Simulation summary

We ran r2SCAN meta-GGA on Mg6NiAu5 (Cmmm) and found that its distance to the convex hull is 31 meV atom⁻¹, its cohesive energy is 3.18 eV per atom, its total DOS at the Fermi energy is 0.30 per eV per atom, its bare electronic specific heat coefficient γ is 8.6 mJ/(mol K²), its calculated density is 9.75 g/cm3 and its ΔE_f with SOC is -0.522 eV per atom. When tetragonal Nb2TaZr (P4/mmm, tetragonal) is calculated with r2SCAN meta-GGA, the distance to the convex hull is 79 meV atom⁻¹, the cohesive energy is 6.55 eV per atom, the total DOS at the Fermi energy is 1.55 per eV per atom, the bare electronic specific heat coefficient γ is 14.60 mJ/(mol K²), the calculated density is 9.88 g/cm3 and the ΔE_f with SOC is 0.074 eV per atom. When CoCu (P-3m1) (at 10 GPa) is calculated with PBEsol+DMFT, the coefficient of the T-linear term in the electronic heat capacity is 15.588 mJ/(mol K²). When Rb2PdCl3F (Amm2) is calculated with r2SCAN, harmonic, at constant volume, the C_V(298 K) from r2SCAN harmonic phonons is 163.8 J/(mol K). When trigonal Bi3AmCe2 (P-3m1, trigonal) is calculated with r2SCAN+rVV10, the distance to the convex hull is 33 meV atom⁻¹, the cohesive energy is 4.17 eV per atom, the total DOS at the Fermi energy is 1.27 per eV per atom, the bare electronic specific heat coefficient γ is 18.00 mJ/(mol K²), the calculated density is 9.19 g/cm3 and the ΔE_f with SOC is -0.974 eV per atom. When monoclinic AlZr2Ge (P2_1/m, monoclinic) is calculated with r2SCAN meta-GGA, the distance to the convex hull is 24 meV atom⁻¹, the cohesive energy is 5.48 eV per atom, the total DOS at the Fermi energy is 0.44 per eV per atom, the bare electronic specific heat coefficient γ is 4.16 mJ/(mol K²) and the calculated density is 6.08 g/cm3. We ran PBEsol+DMFT on tetragonal Ni3Pt2 (I4/mmm, tetragonal) and found that its coefficient of the T-linear term in the electronic heat capacity is 48.500 mJ/(mol K²). When orthorhombic In2Sr3Ge2 (Immm, orthorhombic) is calculated with r2SCAN meta-GGA, the distance to the convex hull is 39 meV atom⁻¹, the cohesive energy is 3.20 eV per atom, the total DOS at the Fermi energy is 0.26 per eV per atom, the bare electronic specific heat coefficient γ is 4.27 mJ/(mol K²) and the calculated density is 4.93 g/cm3. When orthorhombic Sn3Co6V2Ti (Immm, orthorhombic) (at a pressure of 8 GPa) is calculated with PBEsol+DMFT, the coefficient of the T-linear term in the electronic heat capacity is 111.64 mJ/(mol K²). We ran r2SCAN meta-GGA on orthorhombic NiHoC2 (Amm2, orthorhombic) and found that its volume V at T = 300 K is 11.98 Å3/atom, its crystal density (300 K) is 8.58 g/cm3, its static-lattice bulk modulus is 164 GPa, its bulk modulus B at 0 K is 160 GPa, its bulk modulus B at 300 K is 157 GPa and its Cp at 300 K is 76.8 J/(mol K). Measurements on it find a volume of 11.90 Å³/atom (diffraction). We ran r2SCAN meta-GGA on tetragonal Ga3PdIr2 (P4/mmm, tetragonal) and found that its distance to the convex hull is 31 meV atom⁻¹, its cohesive energy is 4.96 eV per atom, its total DOS at the Fermi energy is 0.21 per eV per atom, its bare electronic specific heat coefficient γ is 3.00 mJ/(mol K²), its calculated density is 13.72 g/cm3 and its ΔE_f with SOC is -0.465 eV per atom. When orthorhombic AlRhLa (Pnma, orthorhombic) is calculated with r2SCAN meta-GGA, the distance to the convex hull is 0.0 meV atom⁻¹, the cohesive energy is 5.19 eV per atom, the total DOS at the Fermi energy is 0.54 per eV per atom, the bare electronic specific heat coefficient γ is 3.78 mJ/(mol K²) and the calculated density is 7.09 g/cm3.